According to r2SCAN, Sc3RhO (Cmcm, no. 63) (remark: metallic, and in good metals electrons carry most of the heat) has a bulk over shear modulus of 2.82, a longitudinal sound speed of 5.93 km/s, a transverse sound speed of 2.91 km/s, a mean sound speed of 3.27 km/s, a Debye temperature of 385 K and a minimum lattice thermal conductivity of 1.0 W/(m K).
According to r2SCAN, Sr2Rh3CuGa4 (P-4m2, no. 115) has a wavelength (dip in reflectance) of 500 nm and a reflectance (dip in reflectance) of 53 %.
At the r2SCAN level, ordered NbW0.5Mo0.5 (F-43m, no. 216) shows a theoretical band gap of 0.00 eV.
At the r2SCAN+rVV10 shifted to the HSE06 gap level, K2NaBAs2 (C2/m, no. 12) shows a refractive index at long wavelengths of 2.27, an electronic permittivity of 5.17, a refractive index at 589 nm of 2.61, a birefringence at long wavelengths of 0.485, a birefringence at 589 nm of 0.804 and an onset of direct absorption at 1 per μm of 2.61 eV.
At the r2SCAN level, YPd5Ga2 (Immm) shows a states at the Fermi level per eV per atom of its element (Y 4d) of 0.77, a states at the Fermi level per eV per atom of its element (Pd 4d) of 0.22, a states at the Fermi level per eV per atom of its element (Ga 4s) of 0.075 and a states at the Fermi level per eV per atom of its element (Ga 4p) of 0.46.
According to HSE06, CaNiO2 (P4/mmm) (at 4 GPa) (remark: doubtful) has a theoretical smallest direct gap of 2.540 eV and a largest spin moment on one atom of 0.001 μB.
At the r2SCAN+U level, Tl2NiInF6 (Fm-3m, no. 225) shows a formation energy of -2.15 eV per atom.
According to r2SCAN, SrNi6Ga4 (P-6m2) has an interband ε2 (0.5 eV) of 83, an interband ε2 (0.75 eV) of 47, an interband ε2 (1 eV) of 39, an interband ε2 (1.25 eV) of 34, an interband ε2 (1.5 eV) of 25 and an interband ε2 (2 eV) of 17.
At the r2SCAN+rVV10 level, C10H16Ag2Br4N4 (P21/c, no. 14) shows an electron mass (along b) of 2.7 m_e, an electron mass (at 8° from [101]) of 5.9 m_e and an electron mass (at 14° from [10−1]) of 16 m_e.
According to r2SCAN, YMg2Cu4 (I4/mmm, no. 139) has a volume of 16.3 Å³ per atom.
According to r2SCAN+SOC, negative charge carriers (e⁻) in 15R-carborundum has a Seebeck coefficient at 900 K (doping 1e+18 per cm³) of -615 μV/K, a Seebeck coefficient at 900 K (doping 1e+19 per cm³) of -417 μV/K and a Seebeck coefficient at 900 K (doping 1e+21 per cm³) of -79 μV/K.
At the PBEsol0 level, Mg2As2O7 (C2/m) (at 15 GPa) shows a theoretical smallest direct gap of 7.013 eV.
At the r2SCAN+U+rVV10 level, KTl2TiBr6 (P-1, no. 2) shows an electron effective mass of 4.10 electron masses.
According to r2SCAN, Y2Au3Zn6 (P-62m, no. 189) has a states at Fermi level with spin-orbit coupling of 0.50 per eV per atom.
According to r2SCAN, RuCuZn6 (Cmmm, no. 65) has a resistivity times mean free path along worst axis of 16.5 ×10⁻¹⁶ Ω m².
According to r2SCAN+rVV10, C11H16N2O3 (P-1, no. 2) has an energy above hull of 216 meV/atom, a cohesive energy of 4.60 eV/atom and a density of 1.45 g/cm³.
At the r2SCAN+SOC level, a germanium atom occupying an arsenic lattice site (Ge_As) (site 2 of 3) in La2AgCu3As4 (C222, no. 21) (1 in every 12 substituted) shows a density of states within about 0.4 eV of the Fermi level of 0.184 states/eV per atom.
At the HISS level, the (0 0 1) MnSe2O5 surface (C2/c, no. 15) (t_film = 12.7 Å) shows a surface ionization energy of 6.97 eV.
At the HSE06 level, CaMgBe4P4 (P2/m, no. 10) shows a theoretical least direct gap of 1.46 eV.
According to HSEsol, CaCdGe (P4/nmm, no. 129) (at the lattice parameters of CaMgGe) has a lowest optical phonon at the zone centre (negative if imaginary) of 82.16 cm⁻¹.
According to r2SCAN+rVV10, ordered CsNaPS3 (C2/m, no. 12) has a nearest neighbours (P–S) of 2.03 Å, a nearest neighbours (Na–S) of 2.73 Å and a nearest neighbours (Cs–S) of 3.49 Å.
According to r2SCAN, Sc5CCl8 (C2/m, no. 12) has a magnetic moment of 0.00 μB per atom.
At the HSE06 level, TiSe2 (P-3c1) shows a theoretical band gap of 0.22 eV. Experiment gives TiSe2 (P-3c1) a band gap of 0.11 eV (film, 2 layers, 10 K, ARPES).
At the r2SCAN level, lithium niobite (LiNbO2) (P63/mmc, no. 194) (biaxial ε∥ = +2%, (10-10) plane) shows a lowest optical phonon at the zone centre (negative if imaginary) of 60.12 cm⁻¹, a mean electronic relative permittivity of 8.255 and a long-wavelength refractive index (mean over directions) of 2.873.
According to PBEsol, KLaTi2O6 (C2/m, no. 12) has a hole mass (harmonic mean over directions) of 1.424 m_e, a shear modulus (Hill average) of 39.84 GPa, a Young's modulus (Hill average) of 105.8 GPa, a Poisson's ratio (Hill average) of 0.327 and a longitudinal speed of sound in a polycrystal of 6.484 km/s.
At the r2SCAN level, VGeSb (P4/nmm) shows an interband ε2 (0.5 eV) of 23, an interband ε2 (0.75 eV) of 15, an interband ε2 (1 eV) of 14, an interband ε2 (1.25 eV) of 15, an interband ε2 (1.5 eV) of 17 and an interband ε2 (2 eV) of 25.
At the r2SCAN level, the (01-12) Chevrel phase HoMo6Se8 surface (top layer Se, then Se and Mo) shows an outer atoms move out from slab middle (Se) of 0.14 Å.
According to PBEsol, chalcopyrite silver selenogallate (at p = 1 GPa) has a theoretical band gap of 0.27 eV. Experimentally, AgGaSe2 (I-42d) at ambient pressure has a band gap of 1.83 eV (direct).
According to BEEF-vdW, a titanium atom occupying a tin lattice site (Ti_Sn) in rutile tin(IV) oxide (P42/mnm, no. 136) (1 in every 8 substituted) has a theoretical widest gap near the Fermi level of 1.841 eV and a theoretical gap between filled and empty levels of 1.841 eV. As measured, undoped SnO2 (rutile, P42/mnm) has a band gap of 3.7 eV.
At the r2SCAN+rVV10 level, C18H32Cl2N12O4Zn (P-1, no. 2) shows an electrons per atom (filled shells, Zn 3d) of 10, a band centre from the valence band top (filled shells, Zn 3d) of -3.90 eV, an electrons per atom (filled shells, C 2p) of 2.7, a band centre from the valence band top (filled shells, C 2p) of -4.73 eV, an electrons per atom (filled shells, O 2p) of 5.0 and a band centre from the valence band top (filled shells, O 2p) of -3.79 eV.
According to rev-vdW-DF2, bismuth tellurium iodide (BiTeI) (Pmmn, no. 59) has a density of 6.59 g/cm³ and an energy above competing phases of 66 meV/atom. Measurements on BiTeI (P3m1) find a density of 6.91 g/cm³.
According to PBEsol, Y2ScRh3Ni3In3 (Imm2, no. 44) has a lowest optical phonon at the zone centre (negative if imaginary) of 56.33 cm⁻¹.